{"formula": "ordered Sn0.5Ge0.5S2", "sg": "P-42c, No. 112", "case": "in the SnGeSe4 lattice", "xc": "TASK", "calculated direct gap Eg,dir [eV]": 1.982}
{"formula": "lanthanum scandate", "sg": "P2_1/m, No. 11", "xc": "HISS+SOC", "calculated direct gap Eg,dir [eV]": 6.103, "measured": "LaScO3 (Pnma): band gap 6.0 eV (onset of optical conductivity)"}
{"formula": "K2O4RbRe", "sg": "I-4, No. 82", "xc": "evGW@r²SCAN", "calculated direct gap Eg,dir [eV]": 5.700}
{"formula": "aluminum monoxide", "sg": "Imm2, No. 44", "case": "biaxially strained by -1% in the (010) plane", "xc": "DFT-HSE06", "calculated direct gap Eg,dir [eV]": 3.260, "hole effective mass mh* harmonically averaged over directions [m_0]": 1.256, "total energy per atom referenced to zero strain [meV atom⁻¹]": 2.582, "average in-plane stress (tensile positive) [GPa]": -2.699}
{"formula": "C18H12BrN3O3", "sg": "P-1, No. 2", "xc": "HSE06+D3", "calculated direct gap Eg,dir [eV]": 3.088}
{"formula": "c-hafnium(IV) nitride", "xc": "TASK", "calculated direct gap Eg,dir [eV]": 1.686, "measured": "band gap 1.8 eV (at an unstated temperature, by x-ray absorption and emission)"}
{"formula": "La2O6W", "sg": "C2/m, No. 12", "xc": "DFT-PBEsol", "calculated direct gap Eg,dir [eV]": 1.983}
{"formula": "AgAs2Na5S8", "sg": "Pm, No. 6", "case": "-0.75% uniaxial deformation along [010]", "xc": "DFT-HSE06", "calculated direct gap Eg,dir [eV]": 2.980}
{"formula": "F8HfSn2", "sg": "C2/m, No. 12", "case": "2D sheet, 2-layer stack", "xc": "rVV10", "calculated direct gap Eg,dir [eV]": 4.407}
{"formula": "cinnabar cadmium telluride", "xc": "DFT-PBEsol", "remark": "doubtful: the gap is so narrow that the bands may be crossed or inverted", "calculated direct gap Eg,dir [eV]": 0.148, "measured": "CdTe (sphalerite, F-43m): band gap 1.5 eV (at Γ)"}
{"formula": "BeCdGe2P4", "sg": "I-4", "xc": "r²SCAN+D3(BJ)", "calculated direct gap Eg,dir [eV]": 1.546}
{"formula": "TlAu3O6", "sg": "C2/m", "case": "sheet, 1 layer", "xc": "rVV10", "calculated direct gap Eg,dir [eV]": 1.915}